* Zn2Cr3AlSe8 [R-3m]: DFT (r2SCAN) net moment 0.6 μB per atom
* vanadium monoxide (VO) [No. 59]: G0W0 from HSE06 least direct gap within one spin by G0W0 from HSE06 3.71 eV, splitting of the conduction edge between the spins by G0W0 from HSE06 0.00 eV, band gap by G0W0 from HSE06 3.29 eV, splitting of the valence edge between the spins by G0W0 from HSE06 0.00 eV
* Sc3CoGa3Si2 [P-62m]: DFT (r2SCAN) nearest neighbours (Co–Ga) 2.51 Å, nearest neighbours (Ga–Si) 2.54 Å, nearest neighbours (Sc–Co) 2.64 Å
* bismuth platinate pyrochlore, Cl replacing O, site 48f at 0.42 0.12 0.12: r2SCAN with HSE06 band edges (remark: further charges may be stable) zero phonon line (hole capture at charge 0) 1.49 eV, relaxation energy (hole capture at charge 0) 0.32 eV, mean phonon energy (hole capture at charge 0) 55 meV, lower bound on the Huang Rhys factor (hole capture at charge 0) 5.8, classical barrier to nonradiative capture (hole capture at charge 0) 1.08 eV, emission peak if radiative (hole capture at charge 0) 1.17 eV
* barium palladium indium arsenide Ba2Pd4InAs3 [No. 115]: DFT (r2SCAN) nearest neighbours (Pd–As) 2.58 Å, nearest neighbours (Pd–In) 2.69 Å, nearest neighbours (Ba–Pd) 3.41 Å
* Cu8SiS6 [No. 31]: hybrid DFT (HSE06) calculated band gap 2.0 eV [experiment: Cu8SiS6 (phase matching PDF 00-039-1198, Pmn21): band gap = 1.84 eV (film, photoluminescence)]
* titanium nickel germanide TiNi6Ge [No. 123]: DFT (r2SCAN) (remark: metallic, and in good metals electrons carry most of the heat) bulk over shear modulus 2.14, longitudinal sound speed 6.30 km/s, transverse sound speed 3.38 km/s, mean sound speed 3.78 km/s, Debye temperature 502 K, minimum lattice thermal conductivity 1.5 W/(m K)
* GeTa2O6 [No. 9], native O interstitial, in the growth that favours it most: r2SCAN with HSE06 band edges formation energy with Fermi level at valence band top (charge +2) -0.28 eV, formation energy with Fermi level at valence band top (charge +1) 0.99 eV, formation energy with Fermi level at valence band top (charge 0) 1.82 eV, formation energy with Fermi level at valence band top (charge -2) 6.32 eV
* barium lead manganese sulfide BaPbMnS4 [No. 43]: r2SCAN+rVV10 bulk modulus 36 GPa
* intermetallic Nb2CrRu [No. 123]: DFT (r2SCAN) width of hyperbolic range 0.00 eV, mean interband ε2 from 800 to 2500 nm 49
* intermetallic SrAg2Al [No. 62]: DFT (r2SCAN) states at the Fermi level 0.31 per eV per atom
* orthorhombic perovskite neodymium scandate, at 600 K: DFT (r2SCAN) cubic forces at classical thermal displacements percent of harmonic 20, four phonon percent of heat carrying phonons scattering 16, tunnelling percent of conductivity 22